Calculated properties

Crystal & Symmetry & Case & Theory & Remark & Result & experiment \\
\hline
Cu2ScGaO4 & P-3m1 & Zr on Sc's site, in the growth that favours it most & r2SCAN with HSE06 band edges & - & formation energy at the VBM for charge state +1 0.05 eV; formation energy at the VBM for charge state 0 2.52 eV & - \\
Pb6O(BO3)3F & Pbcm & - & r2SCAN & - & E above hull 2 meV/atom; atomization energy per atom 5.13 eV/atom; calculated density 7.32 g/cc; formation energy with SOC -1.809 eV/atom & - \\
Cu3Co4Ge2 & P-3m1 & - & MACE-MPA-0 (machine-learned potential) & without LO-TO splitting & top zone-centre optical mode 242 cm⁻¹ & - \\
CsO3 & P2_1/c & - & HSE06 & - & high-frequency dielectric constant 2.43; optical refractive index 1.56; birefringence Δn 0.217; R (below E_g) 0.048; α_e 6.31 Å³ per formula unit & - \\
TiTe2 & Fd-3m & - & CHGNet 0.3.0 (machine-learned potential) & without LO-TO splitting & top zone-centre optical mode 183 cm⁻¹ & - \\
Ni2GeSe4 & Pnma & - & r2SCAN & - & electron effective mass for density of states calculations 6.1 mₑ; effective density of states in the conduction band at 300 K 3.8e+20 cm⁻³; energy separation to the next conduction band of the same spin 0.00 eV; m_h* 1.9 mₑ; valence-band density-of-states effective mass 2.6 mₑ; N_v at 300 K 1e+20 cm⁻³ & - \\
SnHfSi2O8 & Cmmm & - & PBEsol & - & mean atomic volume 10.0 Å3/atom & - \\
Mo0.625W0.375O3 & P2_1/c & random substitutional alloy & r2SCAN & - & formation energy from the elements -2.16 eV/atom & - \\
VWMo2 & P4/mmm & - & r2SCAN & - & ħω_p (intraband, unscreened) 7.20 eV; position of the lowest plasmon resonance 10.91 eV; localised surface plasmon Q factor (−ε_1/ε_2) for 633 nm light 0.09; solar absorptance of an opaque sample 35 %; daylight transmittance of a 10 nm film 17 %; hyperbolic window width 0.00 eV & - \\
Mg2PtCu3 & R-3m & - & r2SCAN & - & ħω_p (intraband, unscreened) 5.03 eV; smallest principal value of unscreened ħω_p 3.59 eV; position of the lowest plasmon resonance 9.86 eV; localised surface plasmon Q factor (−ε_1/ε_2) for 633 nm light 1.2; solar absorptance of an opaque sample 29 %; daylight transmittance of a 10 nm film 34 % & - \\
Y4MgMn3O12 & P-1 & - & r2SCAN+U & - & electron effective mass for density of states calculations 1.2 mₑ; effective density of states in the conduction band at 300 K 3.4e+19 cm⁻³; energy separation to the next conduction band of the same spin 0.56 eV; E_CBM(opposite spin) − E_CBM 1.49 eV; m_h* 1.1 mₑ; valence-band density-of-states effective mass 1.2 mₑ & - \\
ScPdAg & Cmcm & - & r2SCAN & - & L* value 74; a* value 7; CIELAB b* (+ yellow, − blue) 6; C* 9 & - \\
WTiO4 & I41md & +1.6% biaxial strain in the (001) plane & PBEsol & doubtful: the average over energy may be far from the value at the Fermi level itself, and can even change the other way & DOS near E_F (about ±0.4 eV) 0.497 states/eV per atom & - \\
C3H4N4 & P-1 & - & r2SCAN+rVV10 & - & electron effective mass for density of states calculations 9.1 mₑ; effective density of states in the conduction band at 300 K 6.9e+20 cm⁻³; energy distance from the lowest conduction band to the next 0.13 eV; m_h* 1.9 mₑ; valence-band density-of-states effective mass 2.7 mₑ; N_v at 300 K 1.1e+20 cm⁻³ & - \\
Ge3P4 & Fd-3m & - & rev-vdW-DF2 & - & formation energy from the elements 0.24 eV/atom & - \\
C10H14CdN4O4 & P-1 & - & HSE06 & - & high-frequency dielectric constant 2.55; optical refractive index 1.60; birefringence Δn 0.184; R (below E_g) 0.053; α_e 25.0 Å³ per formula unit & - \\
NaTlRhF6 & P4_2nm & - & r2SCAN & - & density of states at the Fermi level with spin-orbit coupling 0.29 per eV per atom & - \\
K2Li3GaO4 & P2_1/c & - & r2SCAN & - & C44 37.0 GPa; C55 38.4 GPa; C66 38.9 GPa; C15 0.0 GPa; C25 5.2 GPa; C35 -11.6 GPa & - \\
K2TlTiCl6 & P-1 & - & r2SCAN+U+rVV10 shifted to the HSE06 gap & - & n_∞ 1.78; high-frequency dielectric constant 3.17; real part of the complex refractive index at 589 nm 1.83; long-wavelength Δn 0.034; double refraction for 589 nm light 0.039; Abbe number V_d 22 & - \\
Mg2ScMoO6 & P1 & - & r2SCAN+U & - & electron effective mass for density of states calculations 7.4 mₑ; effective density of states in the conduction band at 300 K 5e+20 cm⁻³; energy separation to the next conduction band of the same spin 0.08 eV; m_h* 8.7 mₑ; valence-band density-of-states effective mass 9.9 mₑ; N_v at 300 K 7.9e+20 cm⁻³ & - \\
BiSbTe3 & P2/m & Te_i & r2SCAN+rVV10 with HSE06 band edges & - & zero-phonon line (ZPL) for electron capture at q = +4 0.38 eV; relaxation energy for electron capture in charge state +4 0.07 eV; emission maximum assuming radiative electron capture by a center of charge +4 0.31 eV; free-to-bound emission linewidth at 300 K (electron capture in charge state +4) 0.14 eV & - \\
TiIr3(100)/SnF3(100) & - & - & r2SCAN+rVV10 with HSE06 band edges & this method failed a lab check: a barrier's change between two metals on one substrate & n-type SBH 1.59 eV; p-type SBH 2.38 eV & - \\
C8H6Br4 & P-1 & at 8 GPa & HSE06+D3 & - & cell parameter a 3.770 Å; unit-cell edge length b 6.765 Å; c-axis length 8.060 Å; calculated density 3.514 g/cc; avg. NN distance r_NN 1.329 Å; distance from carbon to the closest atom in its first coordination shell 1.077 Å & C8H6Br4 (P-1): a = 4.354, b = 7.367, c = 8.714 Å (single crystal, 100 K, single-crystal X-ray diffraction, on the paper's own axes) \\
Tl3DyAc2Te6 & C2/m & - & r2SCAN+rVV10 & - & mean atomic volume 37.8 Å3/atom & - \\